Compound & Symmetry & Case & Theory & Remark & Result & experiment \\
\hline
Ba$_3$YIn$_4$ & No. 123 & - & r2SCAN & - & In 5p PDOS per atom integrated over occupied states 2.5; band center ε_5p − E$_F$ of occupied In states -1.29 eV & - \\
1L-ZrSe$_2$/1L-MoSSe & - & - & r2SCAN+rVV10 with HSE06 band edges & this method failed a lab check: barrier for holes & VBO (bottom layer relative to the top layer) 0.356 eV & - \\
ScZrZn$_2$ & No. 123 & - & PBEsol & - & heat of formation -0.33 eV/atom & - \\
Y$_2$Ni$_5$Zn$_5$ & No. 47 & - & r2SCAN & - & Y 4d PDOS per atom integrated over occupied states 2.4; band center ε_4d − E$_F$ of occupied Y states -2.52 eV; Ni 3d PDOS per atom integrated over occupied states 9.0; band center ε_3d − E$_F$ of occupied Ni states -1.76 eV; Zn 3d PDOS per atom integrated over occupied states 10; band center ε_3d − E$_F$ of occupied Zn states -7.49 eV & - \\
Hf2V3Ga & R-3m & - & r2SCAN & metallic, and in good metals electrons carry most of the heat & bulk/shear modulus ratio 2.12; longitudinal wave velocity 4.43 km s⁻¹; S-wave velocity V$_S$ 2.38 km s⁻¹; average speed of sound 2.66 km s⁻¹; Debye temp. 309 K; κ$_{ph}$,min 0.78 W/m·K & - \\
PtS2 & R-3m & sheet, 1 layer & HSEsol & - & theoretical bandgap 2.69 eV & PtS2 (1T layered, P-3m1): band gap 1.03 eV (few layers, film, 3.8 nm, 77 K, STS) \\
BaMg2O3 & Immm & +1.6% biaxial strain in the (100) plane & r2SCAN & - & minimum optical phonon frequency ω$_{min}$ at the Γ point (imaginary modes negative) 108.7 cm⁻¹; orientation-averaged phonon thermal conductivity at 300 K 9.124 W/m·K; average lattice thermal conductivity of the isotopically pure crystal at 300 K 9.300 W/m·K & - \\
Cs$_2$PoBr$_2$Cl$_4$ & No. 139 & - & r2SCAN+rVV10 & - & theoretical bandgap 3.04 eV & - \\
LaPdZn2Ga & Imm2 & - & r2SCAN & - & Zn 3d PDOS per atom integrated over occupied states 9.9; band center ε_3d − E$_F$ of occupied Zn states -7.38 eV; Ga 4s PDOS per atom integrated over occupied states 1.3; band center ε_4s − E$_F$ of occupied Ga states -6.64 eV; Ga 4p PDOS per atom integrated over occupied states 2.8; band center ε_4p − E$_F$ of occupied Ga states -2.37 eV & - \\
CdZnGe$_2$P$_4$ & No. 82 & electron carriers & HSE06 with spin–orbit coupling & - & thermoelectric power (TEP) at 600 K with doping of 1e+18 per cubic centimetre -523 uV/K; thermoelectric power (TEP) at 600 K with doping of 1e+19 per cubic centimetre -330 uV/K; thermoelectric power (TEP) at 600 K with doping of 1e+20 per cubic centimetre -176 uV/K; thermoelectric power (TEP) at 600 K with doping of 1e+21 per cubic centimetre -95 uV/K & - \\
rhombohedral Ca$_3$SiO$_5$ & No. 160 & - & r2SCAN & signs depend on the cell's orientation & electro-optic tensor element r$_{13}$ 0.61 pm/V; electro-optic tensor element r$_{51}$ -0.53 pm/V; electro-optic tensor element r$_{33}$ 0.47 pm/V; electro-optic tensor element r$_{22}$ 0.27 pm/V & - \\
Cu3Co3Se8 & R-3m & - & r2SCAN & - & V/N 18.0 Å³/atom & - \\
V$_3$Mo$_5$ & No. 229 & neutral Mo vacancy ($\mathrm{Vac_{Mo}}$) (next to 2 Mo and 6 V), 32-atom cell & PBEsol & - & density of states within about 0.4 eV of the Fermi energy 0.790 states/eV per atom & - \\
Sc3NiB7 & Cmcm & - & r2SCAN & - & heat of formation -0.73 eV/atom & - \\
VTe$_2$ & No. 12 & neutral Te vacancy ($\mathrm{Vac_{Te}}$), Te-rich & r2SCAN+rVV10 & - & E$_{form}$ 1.57 eV & - \\
Mg$_5$Si$_2$O$_8$F$_2$ & No. 14 & electron carriers & r2SCAN with spin–orbit coupling & - & maximum power factor per unit relaxation time (PF/τ) at 300 K 2.8 ×10¹⁰ W/(m K² s); maximum power factor per unit relaxation time (PF/τ) at 600 K 7.7 ×10¹⁰ W/(m K² s); maximum power factor per unit relaxation time (PF/τ) at 900 K 14 ×10¹⁰ W/(m K² s) & - \\
Hf3O3N2 & Cm & - & GW (G0W0 from r2SCAN) & - & theoretical E$_g$ (direct) 5.18 eV; spectral weight of the quasiparticle peak at the VBM 0.78; Z(CBM) 0.81; theoretical electronic band gap E$_g$ with SOC included 4.90 eV; theoretical E$_g$^dir (with SOC) 5.16 eV & - \\
Sn$_2$Cd$_3$SeTe$_4$ & No. 166 & - & rVV10 & - & minimum optical phonon frequency ω$_{min}$ at the Γ point (imaginary modes negative) 25.11 cm⁻¹ & - \\
β-NaFeO2-type LiInSe$_2$ & - & - & r2SCAN+rVV10 shifted to the HSE06 gap & - & refractive index along the a axis at 589 nm 2.49; refractive index at 589 nm for light polarized along b 2.48; n$_c$(589 nm) 2.50 & refractive index 2.5228 (single crystal, at 500 nm, least principal value, as-grown crystal, n_X), refractive index 2.339 (single crystal, at 1000 nm, middle principal value, as-grown crystal, n_Y) \\
NaAgPb$_2$Br$_6$ & No. 146 & - & r2SCAN shifted to the HSE06 gap with spin–orbit coupling & - & E$_{onset}$ (direct absorption, α = 1/μm) 2.96 eV; theoretical blueshift of the absorption onset from the bandgap 0.14 eV; E$_{onset}$ (direct absorption, α = 10/μm) 3.29 eV; α$_{direct}$ at λ = 589 nm 0.00 per μm; ideal solar cell efficiency for a 0.5 μm thick absorber with direct absorption only 4.7 % & - \\
SrCu$_2$Sn$_2$ & No. 12 & - & r2SCAN & - & average Bader charge of Sr 1.39 e; average Bader charge of Cu -0.41 e; average Bader charge of Sn -0.29 e & - \\
P63/mmc Ti2AlC(0001) on F-43m BN(110) & - & - & r2SCAN+rVV10 with HSE06 band edges & this method failed a lab check: a barrier's change between two metals on one substrate & electron injection barrier 3.21 eV; hole injection barrier 2.58 eV & - \\
NbRhPtZn & No. 119 & - & LDA & - & density of states within about 0.2 eV of the Fermi energy 0.424 states/eV per atom; avg. Fermi velocity v$_F$ 3.460 10⁵ m/s & - \\
La$_2$Pd$_4$Ga$_3$ & No. 64 & - & r2SCAN & - & electric field gradient (EFG) V$_{zz}$ at lanthanum nuclei 4.84 ×10²¹ V/m²; EFG asymmetry (La) 0.63; modulus of the lanthanum nuclear quadrupole coupling e²Qq/h 24.1 MHz; max. NQR freq. (La) 4.94 MHz & - \\